Electron affinity
- niobium: 0.92 eV
- argon: no stable anion
- magnesium: no stable anion
- xenon: no stable anion